First-principles data

1. ZnBe2Se3 in Imm2, temperature: 300: r2SCAN lattice thermal conductivity along c at 300 K by the Boltzmann equation in r2SCAN 22.50 W/(m K)
2. Hg2Cd2ZnSe5 in C2, temperature: 300: r2SCAN+rVV10 lattice thermal conductivity along c at 300 K by the Boltzmann equation in r2SCAN 0.61 W/(m K)
3. Er1 I1 O1 in P4/nmm, temperature: 300: r2SCAN+rVV10 lattice thermal conductivity along c at 300 K by the Boltzmann equation in r2SCAN 0.67 W/(m K)
4. Ca1 K1 Na1 S4 Si1 in P2$_1$, temperature: 300: r2SCAN lattice thermal conductivity along c at 300 K by the Boltzmann equation in r2SCAN 0.69 W/(m K)
5. zinc-blende RuC, temperature: 300: r2SCAN lattice thermal conductivity along c at 300 K by the Boltzmann equation in r2SCAN 133.06 W/(m K), rise in the lattice thermal conductivity in r2SCAN at 300 K with one isotope of each element 26.5 %
6. Al4 Ga1 N5 in I$\bar{4}$m2, temperature: 300, grain: 20: r2SCAN lattice thermal conductivity along c at 300 K by the Boltzmann equation in r2SCAN 63.61 W/(m K)
7. RbB2AsO6 in Pna21, temperature: 300: r2SCAN lattice thermal conductivity along c at 300 K by the Boltzmann equation in r2SCAN 1.89 W/(m K)
8. F4 Li2 Mg1 in P4$_1$22, temperature: 300: r2SCAN+rVV10 lattice thermal conductivity along c at 300 K by the Boltzmann equation in r2SCAN 5.66 W/(m K)
9. Cs2 Mg3 P4 Sn1 in Ibam, temperature: 300: r2SCAN lattice thermal conductivity along c at 300 K by the Boltzmann equation in r2SCAN 0.84 W/(m K)
10. Ir1 P2 in P2$_1$/c, temperature: 300: r2SCAN lattice thermal conductivity along c at 300 K by the Boltzmann equation in r2SCAN 52.98 W/(m K)
11. thortveitite (Sc2Si2O7) in C2/m, temperature: 300: r2SCAN lattice thermal conductivity along c at 300 K by the Boltzmann equation in r2SCAN 11.02 W/(m K) [experimental value: thermal conductivity 9.3 W/(m K) (polycrystal, 295 K, steady-state thermoreflectance)]